{"compound": "yttrium heptatantalate", "space_group": "P-6c2, hexagonal", "system": "neutral Ta-site vacancy, lattice site 12l, (x, y, z) = (0.03, 0.33, 0.16), tantalum-rich environment", "method": "r²SCAN", "formation energy before relaxation [eV]": 20.50, "change in net magnetic moment [μ_B]": 1}
{"compound": "AlInZnSe4", "space_group": "I-4, tetragonal", "system": "free holes", "method": "HSE06 with spin–orbit coupling", "maximum power factor per unit relaxation time (PF/τ) for Seebeck magnitudes ≥ 100 μV/K at room temperature [×10¹⁰ W/(m K² s)]": 9.4}
{"compound": "Ca2LaSbO6", "space_group": "Pc", "method": "r²SCAN", "heat of formation [eV atom⁻¹]": -2.92}
{"compound": "YScO2(O2)", "space_group": "Cm", "system": "Sc vacancy", "method": "r2SCAN with HSE06 band edges", "remark": "further charges may be stable", "zero-phonon line for electron capture in charge state -2 [eV]": 3.24, "d_FC (electron capture, initial charge state -2) [eV]": 1.20, "mean energy of the phonons coupled to electron capture by a center of charge -2 [meV]": 91, "lower bound on the HR factor for electron capture at charge -2": 13.2, "classical ΔE_b for nonradiative electron capture at charge -2 [eV]": 0.86, "free-to-bound emission peak (radiative electron capture, initial q = -2) [eV]": 2.04}
{"compound": "Bi2BaO4", "space_group": "C2/m, monoclinic", "method": "HSE06", "calculated direct gap E_g^dir [eV]": 3.91}
{"compound": "RuMnNbSi", "space_group": "F-43m, cubic", "method": "r²SCAN", "avg. Bader vol. (Nb) [Å³]": 12.1, "avg. Bader vol. (Mn) [Å³]": 11.5, "avg. Bader vol. (Ru) [Å³]": 16.5, "avg. Bader vol. (Si) [Å³]": 13.1}
{"compound": "HgCsNO3Cl2", "space_group": "P63/mmc, hexagonal", "system": "under biaxial strain of -0.5% in the (10-10) plane", "method": "LAK", "calculated band gap [eV]": 3.61, "measured": "unstrained HgCsNO3Cl2 (P63/mmc): band gap 3.1 eV"}
{"compound": "InZn2Zr3", "space_group": "P4/mmm, tetragonal", "method": "GGA-PBEsol", "c33 [GPa]": 152.0, "c44 [GPa]": 77.14, "ν_H": 0.307, "polycrystalline longitudinal sound velocity [km s⁻¹]": 4.761, "polycrystalline transverse sound velocity [km s⁻¹]": 2.511, "Debye temperature from elastic constants [K]": 313.8}
{"compound": "Cu3Ca2O4Cl2", "space_group": "I4/mmm, tetragonal", "system": "carriers: holes", "method": "HSE06", "remark": "or more, without spin-orbit coupling", "m_h* in the heaviest direction (HSE06) [m₀]": 50}
{"compound": "CuRh4Ni5", "space_group": "C2/m, monoclinic", "method": "r²SCAN", "calculated band gap [eV]": 0.00}
{"compound": "Zr3SSe5", "space_group": "P3m1, trigonal", "system": "at a pressure of 2 GPa", "method": "r²SCAN", "calculated direct gap E_g,dir [eV]": 1.076}
{"compound": "UCuRbTe3", "space_group": "Cmcm, orthorhombic", "method": "HSE06", "calculated direct gap E_g^dir [eV]": 1.77}